Calculated properties

[PBEsol] Zn3Ta2O8 in C2/c, Lu substituting for Ta, 1 in 4: computed widest gap near the Fermi level = 3.366 eV, computed gap between filled and empty levels = 0.000 eV; vs expt.: undoped Zn3Ta2O8 (C2/c): band gap 4.5 eV (powder, UV-Vis diffuse reflectance)
[vdW-DF2] LiTiIrSi in F-43m, neutral point defect Va_Si, calculated in a cell of 64 atoms: computed widest gap near the Fermi level = 0.284 eV, computed gap between filled and empty levels = 0.000 eV